compound, symmetry, expt., theory, remark, result
CuCoMn2O6, P1, -, "PBEsol, harmonic", -, "softest optical mode frequency at q = 0 in GGA-PBEsol (negative if unstable) 139 cm⁻¹; highest Γ-point phonon frequency without LO-TO splitting (PBEsol) 617 cm⁻¹; PBEsol frequency of the softest cell-doubling mode (negative values denote imaginary modes) 75 cm⁻¹; PBEsol frequency of the most unstable phonon mode (negative, or 0 if no mode is unstable) 0 cm⁻¹; upper edge of the PBEsol phonon spectrum 620 cm⁻¹; average phonon frequency (PBEsol) 362 cm⁻¹"
YCuS2, "P21/c, no. 14", -, r²SCAN+D4, -, net magnetization 0.00 μ_B/atom
LuIr2, "R-3m, no. 166", -, DFT (PBE), -, net magnetization 0.00 μ_B/atom
Lu3PbC, Pm-3m, -, DFT (LDA), -, lowest ω_opt(Γ) (< 0 if imaginary) 89.97 cm⁻¹
LiNiPO4 (lithium nickel phosphate), "R-3, no. 148", "LiNiPO4 (Pnma): optical gap 5.1 eV (powder, main absorption edge in diffuse reflectance)", DFT (PBE), doubtful, "calculated direct gap Eg,dir 1.662 eV"
KLaCuO2(CO3), "P4bm, no. 100", -, DFT (r2SCAN), -, largest site-resolved magnetic moment 0.51 μ_B; spontaneous magnetization 0.00 T; FM stabilisation energy against the most favourable competing order -79 meV per magnetic atom
Al5C3N, "P63mc, no. 186", -, DFT (r2SCAN), -, shear modulus of elasticity 123.6 GPa; modulus of elasticity 301 GPa
VFe2In, "Fm-3m, no. 225", -, DFT (r2SCAN), doubtful: it includes the strain energy of another functional's geometry, formation energy from the elements 0.27 eV per atom
D022 TaAl3, I4/mmm, -, PW91, -, electronic DOS in a window of about ±0.4 eV centered on the Fermi energy 0.182 states/eV per atom
Pr3Zr2Sb3, "P4/mmm, no. 123", -, r²SCAN+rVV10, -, mass density 6.91 g/cm³; decomposition energy (negative if stable) 58 meV per atom; total density of states (TDOS) at EF 0.60 per eV per atom
La5AcIn2, "I4/mmm, no. 139", -, r²SCAN with the coupling to phonons, -, electronic specific heat coefficient γ calculated with r2SCAN 133.42 mJ/(mol K²)
Cs2Sn2IBr5, "Pmc21, no. 26", -, r²SCAN+rVV10, -, mass density 4.36 g/cm³; decomposition energy (negative if stable) 5 meV per atom; atomization energy per atom 3.04 eV per atom